Calculated properties

DFT (PBEsol) predicts that TaW₄Nb (P3̄m1, #164) has a product of resistivity and electron mean free path in the ab plane of 8.413 10⁻¹⁶ Ω m², a bulk resistivity × MFP, c direction of 8.190 10⁻¹⁶ Ω m², a Poisson's ratio (Hill) of 0.311, a polycrystalline longitudinal sound velocity of 5.054 km s⁻¹, a transverse wave speed cT in a polycrystalline solid of 2.647 km s⁻¹ and an elastic Debye temperature θD of 348.5 K.
RPBE gives EuPO4 (P21/c) a shear modulus of a randomly oriented polycrystal of 36.8 GPa, a Young's modulus of a randomly oriented polycrystal of 94.5 GPa, a Poisson's ratio (polycrystalline average) of 0.285, a single-crystal elastic constant C11 of 166 GPa, a single-crystal elastic constant C12 of 48.6 GPa and a single-crystal elastic constant C13 of 57.4 GPa. Measurements on it find a shear modulus of 62 GPa (polycrystal) and a Young's modulus of 162 GPa (polycrystal).
DFT (r2SCAN) gives Sc₆FeBi₂ (P6̄2m, #189) a CIELAB lightness L* of 72, an a* value of 2, a CIELAB b* (+ yellow, − blue) of 2 and a C* (CIELAB color) of 3.
DFT (r2SCAN) gives PrSeF (P4/nmm, #129) a cell volume per atom of 20.0 Å³ per atom.
hybrid DFT (HSE06) predicts that MgSn₅ (R32, #155) has a DOS near EF (about ±0.2 eV) of 0.539 states/eV per atom.
DFT (r2SCAN) predicts that Mn4CoRu (Cmmm) has an average Mn Bader charge of 0.27 e, an average Co Bader charge of -0.26 e and an average Ru Bader charge of -0.83 e.
DFT (r2SCAN) predicts that Ca₃C₃Se (P1, #1) has an elastic modulus c11 of 126 GPa, an elastic modulus c12 of 25.3 GPa, an elastic modulus c13 of 26.2 GPa, an elastic modulus c22 of 120 GPa, an elastic modulus c23 of 61.0 GPa and an elastic modulus c33 of 105 GPa.
DFT (r2SCAN) predicts that Cu₂Cr₃TiS₈ (R3̄m, #166) has a shear modulus G of 40 GPa and a Young's modulus of 105 GPa.
DFT (r2SCAN) gives CaPd₂PtB (P4/mmm, #123) an ε1 at 633 nm of -2.7 and an ε″(633 nm) of 27.
r2SCAN+SOC gives Ba2Sr2Mg4Si3Ge (I4mm) a DOS near EF (about ±0.4 eV) of 0.095 states/eV per atom.
hybrid DFT (HSE06) gives a Mg-on-Dy substitution (MgDy) in rhombohedral DyOF (remark: further charges may be stable; 4f levels left out) a (0/1−) level relative to the valence band maximum of 1.01 eV and a (0/1−) level's depth below the conduction band minimum of 5.65 eV.
optPBE-vdW predicts that Fe₂CoPd₉ (P4/mmm, #123) (sheared by +2.25% between the [001] and [100] axes) has a magnetic moment per atom of 0.96 μB/atom.
PBEsol+SOC gives TaW3 (P4/mmm) a plasma frequency along the a axis of 6.5 eV and an ωp (E ∥ c) of 6.8 eV.
DFT (r2SCAN) gives Ba₂SrIrO₆ (C2/m, #12) (temp. 300 K) a lattice heat conductivity of 1.1 W/m·K, a monoisotopic lattice thermal conductivity of 1.1 W/m·K, a lattice thermal conductivity of a polycrystal with 100 nm grains of 1.0 W/m·K, a lattice thermal diffusivity of 0.50 mm²/s, a constant-volume heat capacity of 2.19 MJ/(m³ K) and a Cv-weighted anharmonic phonon linewidth as % of frequency of 5.3.
r2SCAN+rVV10 predicts that NaPb₂SbBr₈ (P2/m, #10) has an energy above the hull (EAH) of 44 meV atom⁻¹, an E_coh of 2.84 eV/atom, a density ρ of 4.89 g/cc and a spin-orbit-corrected formation energy per atom of -0.954 eV/atom.
r2SCAN+rVV10 predicts that CuHg₂GaSe₄ (I4̄2m, #121) has a N(EF) including spin-orbit coupling of 0.00 per eV per atom.